1. tetragonal LaCuAuSn₂ in I4̄m2, No. 119: vdW-DF-cx calculated band gap E_g 0.00 eV
2. triclinic C₂₁H₁₆FN in P1̄, No. 2: HSE06 calculated band gap E_g 3.52 eV
3. tetragonal Sc₄Bi₂PSe in P4/mmm, No. 123: HISS calculated band gap E_g 0.00 eV
4. MgGeN2 in R-3m, +0.5% uniaxial strain along [1-100]: PBEsol calculated band gap E_g 2.32 eV; vs observed: MgGeN2 (Pna21): band gap 4.28 eV (film, optical transmittance)
5. CsTl2NbTe4 in I-42m: r2SCANh calculated band gap E_g 2.39 eV
6. rhombohedral Ca₅Sm₂Ir in R3̄m, No. 166: r2SCAN (remark: 4f levels left out) calculated band gap E_g 0.00 eV
7. monoclinic Tl₂Hg₃Te₄ in C2/c, No. 15, after r2SCAN+rVV10 structural relaxation: r2SCANh calculated band gap E_g 1.43 eV; vs observed: optical gap 0.9 eV (at an unstated temperature)
8. hexagonal Sr₃VN₃ in P6₃/m, No. 176: HSE06 calculated band gap E_g 1.14 eV
9. trigonal cesium hexafluoroplatinate(IV) in P3̄m1, No. 164, +2.25% [11̄00]/[112̄0] shear strain: GW (G₀W₀@PBE) calculated band gap E_g 6.43 eV
10. rhombohedral Rb₄U₃PuSe₈ in R3̄m, No. 166: HSE06 calculated band gap E_g 0.71 eV
11. monoclinic SrP₂TeO₈ in P2₁/c, No. 14: HSE06 calculated band gap E_g 5.81 eV